DFT results

At the r2SCAN+rVV10 level, Cr2O3 (space group R-3c) shows a spin magnetic moment of Cr of 2.34 μB. Experiment gives it an ordered moment of 2.8 μB (corundum, for Cr, neutron diffraction).
According to DFT (PBEsol), Cr5Si3 (space group I4/mcm) has a spin magnetic moment of Cr of 0.00 μB and a spin magnetic moment of Si of 0.00 μB.
According to revTPSS, MgCr2O4 (space group Fd-3m) has a spin magnetic moment of Cr of 2.35 μB. Experiment gives MgCr2O4 (Fd-3m) an ordered moment of 2.2 μB (spinel, for Cr).
According to HSEsol, HgCr2S4 (space group Fd-3m) has a spin magnetic moment of Cr of 2.83 μB. In the lab, it shows an ordered moment of 2.71 μB (for Cr, 4.2 K).
According to HSE06+D3, L12 CrPt$_{3}$ has a spin magnetic moment of Cr of 3.28 μB and a spin magnetic moment of Pt of 0.16 μB. Experimentally, it has an ordered moment of 2.88 μB (for Cr, polarized neutron diffraction) and an ordered moment of 0.27 μB (Cu3Au type, for Pt, ordered state).